Experimental results

- Ba(BiO3)2 (P-31m, Z = 1, powder XRD): unit cell volume (measured) 155.9 Å³
- UTeP (I4/mmm, Z = 4, diffraction): unit cell volume (measured) 286.2 Å³
- Y2O2Bi (ThCr2Si2 type, I4/mmm, Z = 2, polycrystal, as-synthesized sample A, powder XRD Rietveld): unit cell volume (measured) 198.7 Å³
- NiH14SO11 (P212121, 108 atoms per cell, 25 K, diffraction): unit cell volume (measured) 945.2 Å³
- BPO4 (tetragonal, ordered low-cristobalite superstructure, I-4, 12 atoms per cell, powder X-ray diffraction): unit cell volume (measured) 125.1 Å³
- Ti2N (delta', ThSi2 type, I41/amd, 12 atoms per cell, 298 K, composition about 38 at.% N): unit cell volume (measured) 151.4 Å³
- La3CuSiS7 (La3CuSiS7 type, P63, Z = 2): unit cell volume (measured) 533.4 Å³
- AlSb (cubic, F-43m, Z = 4, single crystal, 300 K): unit cell volume (measured) 231 Å³
- Mo2S3 (P21/m, 10 atoms per cell, diffraction): unit cell volume (measured) 164.8 Å³
- Y2O2S (hexagonal La2O3 type, P-3m1, 5 atoms per cell): unit cell volume (measured) 81.21 Å³
- KPrSe2O8 (P21/c, Z = 4, diffraction): unit cell volume (measured) 724.2 Å³
- CuGaS2 (chalcopyrite, I-42d, Z = 4, single crystal, 293 K, single-crystal X-ray diffraction): unit cell volume (measured) 300 Å³
- Mn3Cr2Ge3O12 (garnet, Ia-3d, 160 atoms per cell, X-ray diffraction): unit cell volume (measured) 1740 Å³
- V3Ge (Pm-3n, 8 atoms per cell, diffraction): unit cell volume (measured) 109.6 Å³
- YBiPd (F-43m, 12 atoms per cell): unit cell volume (measured) 292.8 Å³
- BaGe2 (I41/amd, Z = 4): unit cell volume (measured) 335.2 Å³